Within r2SCAN+rVV10, Li2SnGeSe4 [Cm] is found to have a me* at 6° from c of 0.24 m₀, an electron effective mass along b of 0.85 m₀ and an effective mass of electrons at an angle of 6° to the normal of the (100) plane of 0.98 m₀.
Within r2SCAN+rVV10, ordered CdTe₀.₂₅Se₀.₇₅ [Pmm2] is found to have a principal component of the electric field gradient at the tellurium site of -6.13 ×10²¹ V/m² and a quadrupole asymmetry parameter for tellurium of 0.70.
PtRu₇ [Fmm2] was studied in DFT-PBEsol, where its near-Fermi-level density of states (DOS, window half-width ≈ 0.2 eV) equals 0.854 states/eV per atom.
Within DFT (r2SCAN), In₂Zn₁₅La₂ [R-3m] is found to have a per-atom electron population of the occupied In(5s) states of 1.4, an occupied In 5s band centre relative to EF of -6.50 eV, a per-atom electron population of the occupied In(5p) states of 3.2 and an occupied In 5p band centre relative to EF of -3.92 eV.
Pb₆SSe₄Te [P3m1] was studied in hybrid DFT (HSE06), where its theoretical energy gap equals 0.85 eV.
Holes in IrScGe [Pnma] was studied in r2SCAN + spin-orbit coupling (remark: The undoped crystal's own electrons and holes change the coefficient by 10 μV/K or more up to 10²¹ per cm³ at 300 K, up to 10²¹ at 600 K and up to 10²¹ at 900 K, and the second set's often at heavier doping and lower temperature too. Those values, of which some even have their sign reversed, hang on the overlap, and on giving electrons and holes the same relaxation time. HSE06 gives these bands no gap), where its maximum S²σ/τ at 300 K equals 0.29 ×10¹⁰ W/(m K² s), its maximum S²σ/τ at 600 K equals 0.74 ×10¹⁰ W/(m K² s) and its maximum S²σ/τ at 900 K equals 0.80 ×10¹⁰ W/(m K² s).
Ga₂CdSe₂S₂ [C2] was studied in r2SCAN + spin-orbit coupling, where its ΔSO equals 0.25 eV, its valence-band spin-splitting energy equals 0.00 meV, its VB spin-splitting coefficient α equals 0.17 eV Å, its conduction-band spin splitting Δc equals 0.00 meV and its coefficient α of the linear-in-k spin splitting in the conduction band equals 0.13 eV Å.
Sn replacing In (Sn_In) in In₂Te₂Se [Cc] (site 4a at 0.05 0.26 0.51) was studied in r2SCAN+rVV10 with HSE06 band edges, where its unpaired electron count at charge +1 equals 0.00, its unpaired electron count at charge 0 equals 1 and its unpaired electron count at charge -1 equals 0.00.
Within DFT (r2SCAN), BeZnGe2As4 [I-42m] is found to have a G of 51 GPa and an elastic modulus (E) of 124 GPa.
Within r2SCAN + spin-orbit coupling, electrons in Sr3GaP3 [Cmce] (remark: The undoped crystal's own electrons and holes change the coefficient by 10 μV/K or more up to 10¹⁸ per cm³ at 900 K, and the second set's often at heavier doping and lower temperature too. Those values hang on the gap, and on giving electrons and holes the same relaxation time. r2SCAN usually makes a gap too narrow. HSE06 gives these bands a gap of 1.37 eV) is found to have a maximum power factor per unit relaxation time (PF/τ) for Seebeck magnitudes ≥ 100 μV/K at 300 K of 2.9 ×10¹⁰ W/(m K² s) and a maximum power factor per unit relaxation time (PF/τ) for Seebeck magnitudes ≥ 100 μV/K at 600 K of 9.1 ×10¹⁰ W/(m K² s).
BaZrGeO5 [C2/c] was studied in DFT (r2SCAN) (remark: elastically unstable), where its C11 equals 173 GPa, its C12 equals 62.7 GPa, its C13 equals 62.0 GPa, its C22 equals 250 GPa, its C23 equals 80.6 GPa and its C33 equals 187 GPa.
Mo₄W₃Ta₄ [C2/m] was studied in DFT (r2SCAN), where its Ta 5d partial density of states at the Fermi level per eV per Ta atom equals 0.42, its W 5d partial density of states at the Fermi level per eV per W atom equals 0.30 and its Mo 4d partial density of states at the Fermi level per eV per Mo atom equals 0.31.
YbCN2 [Pnma] was studied in DFT (r2SCAN), where its mean atoms-in-molecules (AIM) basin volume for Yb equals 14.9 Å³, its mean atoms-in-molecules (AIM) basin volume for C equals 7.0 Å³ and its mean atoms-in-molecules (AIM) basin volume for N equals 16.6 Å³.
Ca4AsNTe [Cmcm] was studied in r2SCAN+rVV10, where its principal component of the electric field gradient at the arsenic site equals -4.87 ×10²¹ V/m², its quadrupole asymmetry parameter for arsenic equals 0.11, its absolute value of eQV_zz/h at the arsenic nucleus equals 36.6 MHz, its position of the highest-frequency peak in the arsenic NQR spectrum equals 18.4 MHz, its principal component of the electric field gradient at the nitrogen site equals 1.84 ×10²¹ V/m² and its quadrupole asymmetry parameter for nitrogen equals 0.09.
Cu₂GeSe₃ [Cc] was studied in DFT (r2SCAN), where its ΔEf equals -0.29 eV atom⁻¹. Measurements on it find a formation enthalpy of -173.9 kJ/mol (powder, 298 K, EMF with a solid Cu+ electrolyte).
Within DFT (r2SCAN), Ag₃PS₄ [Pmn2₁] (remark: signs depend on the cell's orientation) is found to have a piezoelectric stress coefficient e15 of 0.16 C m⁻², a piezoelectric stress coefficient e24 of 0.22 C m⁻², a piezoelectric stress coefficient e31 of 0.11 C m⁻², a piezoelectric stress coefficient e32 of 0.31 C m⁻² and a piezoelectric stress coefficient e33 of -0.79 C m⁻².